Compound; Symmetry; System; Theory; Remark; Result; lab value
Mg2TaPd3Sb3; Cc; -; r2SCAN meta-GGA; -; "average Bader charge of Mg 1.63 e; average Bader charge of Ta 1.45 e; average Bader charge of Pd -1.21 e; average Bader charge of Sb -0.36 e"; -
PdAu2Ga6; Immm; -; r2SCAN meta-GGA; -; "11 component of the elastic stiffness tensor in Voigt notation 115 GPa; 12 component of the elastic stiffness tensor in Voigt notation 75.2 GPa; 13 component of the elastic stiffness tensor in Voigt notation 62.0 GPa; 22 component of the elastic stiffness tensor in Voigt notation 102 GPa; 23 component of the elastic stiffness tensor in Voigt notation 76.3 GPa; 33 component of the elastic stiffness tensor in Voigt notation 113 GPa"; -
CrCuGa2; P4/mmm; -; r2SCAN meta-GGA; -; "reflectance dip wavelength 720 nm; dip reflectance 52 %"; -
K3SmAs2S8; C2/c; on the r2SCAN+rVV10 structure; HSE06 hybrid DFT; 4f levels left out; theoretical electronic band gap 2.78 eV; band gap = 2.2 eV (UV/vis/NIR spectroscopy)